First-principles data

[PBE] Hf2Au in I4/mmm: formation energy = -0.44 eV/atom
[r2SCAN+rVV10] CsMn2F6 in #92: formation energy = -3.02 eV/atom
[r²SCAN] Rb2CrH4 in #123: formation energy = -0.16 eV/atom
[PBE] La5Pb3Br in #193: formation energy = -0.86 eV/atom
[rev-vdW-DF2] YAlSe3 in #12: formation energy = -1.35 eV/atom
[r²SCAN] LiCu3Zn2 in P-62m: formation energy = -0.09 eV/atom
[rev-vdW-DF2] InS (indium(II) sulfide) in #194, initial symmetry P63/mmc (remark: doubtful: it includes the strain energy of another functional's geometry): formation energy = -0.60 eV/atom [experiment: InS (Pnnm): formation enthalpy = -33 kcal/mol, or -0.716 eV/atom (298 K)]
[r²SCAN] zinc blende ZnS: formation energy = -0.98 eV/atom [experiment: formation enthalpy = -202.9 kJ/mol (sphalerite, 298 K)]
[optB88-vdW] TiNi2Al in Fm-3m: formation energy = -0.64 eV/atom
[HSE06] GaZrF5 in #99: formation energy = -3.23 eV/atom
[r²SCAN] Sc3NiCuSi in #5: formation energy = -0.52 eV/atom
[r2SCAN+U] Ag6V2F9 in #15: formation energy = -1.92 eV/atom
[PBE] SnSiO4 in #65: formation energy = -1.85 eV/atom
[r2SCAN+D4] ZnGeCl4 in #11: formation energy = -1.11 eV/atom
[MACE-MPA-0 (machine-learned potential)] ScGaAl2N4 in #111: formation energy = -1.20 eV/atom
[PBE] BaIr2B2 in #139: formation energy = -0.51 eV/atom
[PET-OMat-S (machine-learned potential)] marcasite-type FeSe2 in Pnnm: formation energy = -0.36 eV/atom [experiment: formation enthalpy = -108.7 kJ/mol (powder, 298.15 K, assessed thermochemical data)]
[r²SCAN] La4CH2Br2 in #166: formation energy = -1.07 eV/atom
[LDA] Rb3VO8 in #121: formation energy = -1.60 eV/atom
[r2SCAN+U] Co5O8 in #166: formation energy = -1.02 eV/atom
[r²SCAN] CuS2 (copper disulphide) in #62, NSP calculation: formation energy = -0.11 eV/atom
[PBE] seifertite (silicon dioxide) in #60: formation energy = -2.53 eV/atom [experiment: SiO2 (phase not stated): formation enthalpy = -217.7 kcal/mol (298 K, crystalline)]
[r2SCAN+rVV10] CsNbBr3 in #187: formation energy = -1.37 eV/atom
[PBEsol] LiPtCu2 in #123: formation energy = -0.25 eV/atom
[BLYP] HfTi3C4 in P4/mmm: formation energy = -0.94 eV/atom
[r2SCAN+rVV10] Cs2In3 in #139: formation energy = -0.31 eV/atom
[r2SCAN+rVV10] PdSCl2 in P-1: formation energy = -0.53 eV/atom
[PBEsol] Al4AsP3 in #215: formation energy = -0.53 eV/atom
[r2SCAN+rVV10] Pt2GeSiTe2 in #4: formation energy = -0.52 eV/atom
[r²SCAN] Gd5Ru2O12 in #12: formation energy = -2.93 eV/atom
[r2SCAN+D3(BJ)-ATM] Ga4Se3S in Cm: formation energy = -0.71 eV/atom
[r²SCAN] Li2BeH4 (lithium tetrahydridoberyllate) in #31: formation energy = -0.35 eV/atom